Computed values

When GaTe on BiI3 is calculated with r2SCAN+rVV10 with HSE06 band edges (remark: this method failed a lab check: barrier for holes), the ΔE<sub>v</sub> (BiI<sub>3</sub> relative to GaTe) is -1.165 eV.
We ran r2SCAN+U+rVV10 on RbCdMnBr<sub>5</sub> in C2/c and found that its average volume per atom is 33 Å³/atom.
When C<sub>9</sub>H<sub>11</sub>ClN<sub>2</sub>O in P-1 is calculated with r2SCAN+rVV10, the DOS effective mass m<sub>d</sub>* of the conduction band is 8.3 mₑ, the effective density of states for electrons at T = 300 K is 6e+20 cm^-3, the energy separation between the two lowest conduction bands is 0.16 eV, the effective mass of a hole (m*<sub>h</sub>) is 2.2 mₑ, the m<sub>h</sub>* (DOS) is 3.3 mₑ and the effective density of states in the valence band at 300 K is 1.5e+20 cm^-3.
We ran HSE06 + SOC on electron transport in ZnScGaO<sub>4</sub> in R3m and found that its S at carrier concentration 1e+18 cm⁻³ and T = 900 K is -510 μV/K, its S at carrier concentration 1e+19 cm⁻³ and T = 900 K is -315 μV/K and its S at carrier concentration 1e+20 cm⁻³ and T = 900 K is -138 μV/K.
When SrHgNiF<sub>6</sub> in P-31c is calculated with r2SCAN+U, the mean Bader charge on strontium atoms is 1.75 e, the mean Bader charge on mercury atoms is 1.32 e, the mean Bader charge on nickel atoms is 1.49 e and the mean Bader charge on fluorine atoms is -0.76 e.
When Li<sub>2</sub>WO<sub>3</sub>(TeO<sub>3</sub>) in P2<sub>1</sub>/c is calculated with r²SCAN, the electron m* at 3° relative to the a axis is 1.5 mₑ, the electron effective mass m<sub>e</sub>* at 3° from the (001) normal is 9.4 mₑ and the electron effective mass along b is 24 mₑ.
We ran HSE on ScZrRuPt in F-43m ((001) biaxial strain, ε = +2%) and found that its average volume per atom is 17 Å³/atom.
We ran r2SCAN+rVV10 on InSb<sub>2</sub>Te<sub>4</sub> in Cmcm and found that its n(Te 5s) per atom summed over filled states is 1.8, its Te 5s-band center vs. E<sub>F</sub> (occupied states) is -11.15 eV, its n(Te 5p) per atom summed over filled states is 4.3 and its Te 5p-band center vs. E<sub>F</sub> (occupied states) is -2.65 eV.
When C<sub>5</sub>H<sub>11</sub>Cl<sub>3</sub>GaN in P-1 is calculated with r2SCAN+rVV10, the average volume per atom is 12 Å³/atom. Measurements on it find a volume of 12.06 Å³/atom (123 K, diffraction).
When Ni<sub>6</sub>SnSb in P4/mmm is calculated with r²SCAN, the absorption cross section per unit volume of a small sphere in water from 400 to 700 nm is 21 μm²/μm³ and the absorption cross section per unit volume of a small sphere in water from 700 to 1350 nm is 2.9 μm²/μm³.
We ran r2SCAN + SOC on Li<sub>4</sub>RhSbO<sub>6</sub> in C2 and found that its valence-band spin splitting is 15 meV, its valence-band linear Rashba/Dresselhaus spin-splitting coefficient is 0.12 eV Å and its spin-splitting energy ΔE (CB) is 16 meV.
When C<sub>6</sub>H<sub>14</sub>Cl<sub>5</sub>MoN<sub>2</sub>O<sub>2</sub> in P-1 is calculated with r2SCAN+rVV10, the NN H–C separation is 1.09 Å, the NN C–O separation is 1.25 Å, the NN N–C separation is 1.28 Å, the NN C–Cl separation is 1.67 Å, the NN Mo–O separation is 1.67 Å and the NN Mo–Cl separation is 2.36 Å.